HSE06 run on CdSnN2 (Pna21) finished: calculated VBM–CBM gap = 0.82 eV
PBEsol run on Ge1 Ta1 (P2₁3) finished: density of states within about 0.2 eV of the Fermi energy = 0.322 states/eV per atom
r2SCAN run on CaRhO3 (Cmcm) (remark: metallic, and in good metals electrons carry most of the heat) finished: K/μ = 2.07, longitudinal wave velocity = 7.09 km s⁻¹, transverse sound velocity = 3.84 km s⁻¹, Debye velocity = 4.29 km s⁻¹, Debye temperature θD = 573 K, lower limit of lattice thermal conductivity = 1.7 W/m-K; vs measured: Debye temperature = 524 K (calorimetric, heat capacity)
r2SCAN run on Mg1 O6 Ra2 Ru1 (Fm3̄m) finished: ratio of absorption cross-section to particle volume for a small sphere suspended in water at wavelengths of 400 to 700 nm = 18 μm²/μm³, ratio of absorption cross-section to particle volume for a small sphere suspended in water at wavelengths of 700 to 1350 nm = 5.1 μm²/μm³
r2SCAN+U run on Cr4 Cu1 O12 (C2) finished: shear modulus of elasticity = 17.6 GPa, Young's modulus = 45.1 GPa, lateral contraction ratio ν = 0.28, ρ = 3.30 g cm⁻³, bulk modulus under hydrostatic loading = 33.1 GPa, universal anisotropy factor AU = 0.68
r2SCAN shifted to the HSE06 gap run on Sc2(CN2)3 (C2/m) finished: photon energy at which the direct absorption coefficient reaches 1 μm⁻¹ = 3.31 eV, calculated optical absorption onset relative to Eg = 0.41 eV, α_direct at λ = 589 nm = 0.00 per μm, η_max of an ideal 0.5 μm thick solar cell (direct transitions only) = 1.9 %
r2SCAN run on Fe2CoRh6 (Fmmm) finished: volume per atom = 13.2 Å3/atom
r2SCAN run on Cr5 Mo3 (Cmmm) finished: average Bader volume per Mo atom = 16.5 Å3, average Bader volume per Cr atom = 11.9 Å3
r2SCAN run on Bi1 Cu3 Se4 (Pmn2₁) finished: rms vibrational amplitude of bismuth along a single axis at T = 0 K = 0.040 Å, rms vibrational amplitude of copper along a single axis at T = 0 K = 0.053 Å, rms vibrational amplitude of selenium along a single axis at T = 0 K = 0.048 Å
PBEsol run on Au1 Mg8 Rh3 (C2/m) finished: E_f = -0.38 eV per atom
r2SCAN+rVV10 run on Al1 Br3 N1 Se1 (P2₁/c) finished: calculated smallest direct band-gap energy Eg,dir = 2.06 eV
r2SCAN run on La2ScNiRh2Sn3 (Amm2) finished: Ni 3d orbital occupancy per atom = 8.9, DOS-weighted average of E − EF over occupied Ni 3d states = -1.87 eV, Rh 4d orbital occupancy per atom = 8.4, DOS-weighted average of E − EF over occupied Rh 4d states = -2.21 eV, Sn 5s orbital occupancy per atom = 1.4, DOS-weighted average of E − EF over occupied Sn 5s states = -7.58 eV